First-principles data

| Compound | Symmetry | Case | Method | Remark | Result | experimental value |
|---|---|---|---|---|---|---|
| In4Sb2S9 | P-3c1, No. 165 | - | r2SCAN+rVV10 | - | formation energy per atom -0.55 eV/atom | - |
| KAuO2 | Pmmm, No. 47 | - | DFT-r2SCAN | - | highest polar LO phonon frequency 676 cm^-1 | - |
| amorphous Ge13P10S40Te37 | - | - | r2SCAN+rVV10 | a learned potential made the glass; the alloy has partly unmixed; this method failed its lab check; its conductivities tend to be low | κ at 300 K in the Allen-Feldman model 0.141 W/(m K); thermal diffusivity coefficient at 300 K 0.114 mm²/s | - |
| Cu3ScTe4 | P-43m | - | r2SCAN+rVV10 | - | per-atom electron population of the occupied Cu(3d) states 9.7; barycentre of the filled part of the Cu 3d band referenced to the Fermi energy -2.53 eV; per-atom electron population of the occupied Sc(3d) states 1.9; barycentre of the filled part of the Sc 3d band referenced to the Fermi energy -1.94 eV; per-atom electron population of the occupied Te(5s) states 1.8; barycentre of the filled part of the Te 5s band referenced to the Fermi energy -10.95 eV | - |
| TiTe4 | P4/mcc, No. 124 | (110) surface | DFT-r2SCAN | - | γ_surf 0.13 J/m^2 | - |
| Sc3CoIn2 | P4/mmm, No. 123 | - | DFT-r2SCAN | - | formation energy per atom -0.50 eV/atom | - |
| Ca2PN3 | Cmce | - | DFT-r2SCAN | - | P–N nearest-neighbor distance 1.62 Å; Ca–N nearest-neighbor distance 2.42 Å | - |
| Hf3N2 | R-3c, No. 167 | - | DFT-r2SCAN | - | size of the N NMR quadrupolar coupling CQ 0.440 MHz; highest N NQR frequency 0.330 MHz | - |
| Cs5Ga3Se7 | C2/m | - | r2SCAN+rVV10 | - | hull distance 7 meV per atom; E_coh per atom 3.36 eV/atom; density 4.47 g/cm³ | - |
| ordered Hg0.5Zn0.5O | Pna2_1, No. 33 | - | DFT-r2SCAN | without LO-TO splitting | ω_max(Γ) 654 cm^-1 | - |
| Li2(OH)I | Pnma, No. 62 | O monovacancy (V_O), defect formation energy minimized over growth conditions | r2SCAN with HSE06 band edges | further charges may be stable | formation energy in the +2 charge state with the Fermi level at the valence band maximum -0.69 eV; formation energy in the 0 charge state with the Fermi level at the valence band maximum 1.82 eV | - |
| NpCl3 | P6_3/m, No. 176 | +1.5% [0001] uniaxial strain | DFT-r2SCAN | - | atomic volume 25.7 Å3/atom | unstrained NpCl3 (P63/m): volume 25.36 Å³/atom (diffraction) |